Computed values

According to r2SCAN, CrK4S3 (Cc) has a density of 1.99 g cm⁻³, a formation energy with respect to competing phases of 91 meV atom⁻¹ and an energy of cohesion of 3.09 eV per atom.

According to r²SCAN+U+rVV10, ZrMn11Si16O48 (C222) has a density of 3.98 g cm⁻³.

At the r2SCAN level, Hf3Ge2 (P4/mbm) shows a net magnetic moment μ of 0.00 μB/atom.

According to rev-vdW-DF2, alpha-GeSe has a density of 5.39 g cm⁻³ and a formation energy with respect to competing phases of 9 meV atom⁻¹. When GeSe (Pnma) is measured, the density is 5.6 g/cm³.

According to r2SCAN, LiOH (P4/nmm) has an electron band mass of 0.69 m₀.

At the r2SCAN level, Lu4CaON4 (P4/nmm) shows a density of 10.07 g cm⁻³, a formation energy with respect to competing phases of 14 meV atom⁻¹ and an energy of cohesion of 6.42 eV per atom.

According to VASP (PBEsol), CdTe, doped with 10^20.7 cm⁻³ Li, grown at 700 °C with anion share 1 has a decimal logarithm of the hole number density per cubic centimetre of 19.80, a log10(compensating charge concentration [cm^-3]) of 19.91, a solid solubility as log10(atoms/cm³) of 20.90 and a solute supersaturation Δμ of -0.0242 eV.

At the r2SCAN level, CuMn2RbSb2 (P4/nmm) shows a density of 5.41 g cm⁻³, a formation energy with respect to competing phases of 91 meV atom⁻¹ and an energy of cohesion of 2.95 eV per atom.

At the PET-OMat-S (machine-learned potential) level, rutile-type RuO2 ([110] axis strained uniaxially by +0.5%) shows a volume of 10.6 Å3/atom. In experiments on unstrained RuO2 (P42/mnm), the volume is 10.46 Å³/atom (diffraction).

According to r²SCAN+rVV10, FeKTeO6 (Imma) has a density of 4.52 g cm⁻³, a formation energy with respect to competing phases of 27 meV atom⁻¹ and an energy of cohesion of 4.18 eV per atom.

According to PBE+D3(BJ), ZnO (F-43m) (-1% uniaxial strain along [001]) has an energy relative to the unstrained structure of 0.249 meV atom⁻¹ and a uniaxial stress (tension positive) of -0.658 GPa.

According to our DFT code (PBEsol), TiN(001) + 1 N + 1 Si + 1 Ti (structure 180543) has an E − E_start of -3.26 eV.

According to PBE, Tl2SiF6 (Fm-3m) has a theoretical bandgap of 4.89 eV.

At the r2SCAN level, AlCdSbTe (Pmn2_1) shows a net magnetic moment μ of 0.00 μB/atom.

According to PET-OMAD-S (machine-learned potential), cubic ScN (remark: without LO-TO splitting) has a highest-frequency Γ mode without LO–TO splitting of 340 cm⁻¹. Measurements on ScN (Fm-3m) find a highest zone-centre phonon of 340.7 cm⁻¹ (film, spectroscopic ellipsometry).

At the r2SCAN level, Be3Cu2Zr (P6/mmm) shows a net magnetic moment μ of 0.00 μB/atom.

At the an optimally tuned hybrid with spin-orbit coupling level, Rb4ZnSbCl3 (Pmn21) shows a theoretical bandgap of 1.77 eV.

According to PET-OMAD-S (machine-learned potential), InCuPd2 (P-6m2) (remark: without LO-TO splitting) has a highest-frequency Γ mode without LO–TO splitting of 234 cm⁻¹.

At the r2SCAN level, Ho3Mg2Si2P2 (R-3m) shows a ΔHf of -0.98 eV per atom.

According to PBE+U, CrRbCl3 (C2/c) has a net magnetic moment μ of 0.00 μB/atom.

According to HSE06, Sb2O3 (Pmn2_1) has a theoretical lowest direct bandgap of 3.82 eV. As measured, Sb2O3 (Pccn) has a band gap of 3.32 eV (powder, UV-Vis diffuse reflectance).

At the WC level, SiGe (P-6m2) (-3.6% (10-10) biaxial strain) shows a volume of 20.3 Å3/atom.

According to PBEsol, dolomite MgCaC2O6 (R-3) (-3.6% (0001) biaxial strain) has a static εr of 8.1. In experiments on unstrained MgCaC2O6 (dolomite, R-3), the static permittivity is 6.8 (at GHz frequency).

At the GW (G0W0@PBE) level, cubic PbCsBr3 (Pm-3m) shows a theoretical bandgap of 2.37 eV.